First-principles data

[PBEsol] MgLa2ZrO6 in R-3, +0.5% biaxial strain in the (0001) plane: calculated band gap = 4.19 eV
[HSE06+D3] BaTl₂Se₂ in R-3m: calculated band gap = 1.94 eV
[HSE06] Na₂TeO₃ in P321: calculated band gap = 4.30 eV
[HSE06] HfAgKTe₃ in P2₁/m: calculated band gap = 0.77 eV
[evGW0@r2SCAN] powellite (MoCaO₄): calculated band gap = 5.84 eV [experimental value: band gap = 4.76 eV (single crystal, optical absorption edge)]
[r2SCAN] Ag₂ZnC₂O₆ in C2/m: calculated band gap = 1.83 eV
[HSE06] In₂Sb₂B₃N₇ in Imm2: calculated band gap = 0.00 eV
[r2SCAN] CdPd₂Dy₂ in P4/mbm (remark: 4f levels left out): calculated band gap = 0.00 eV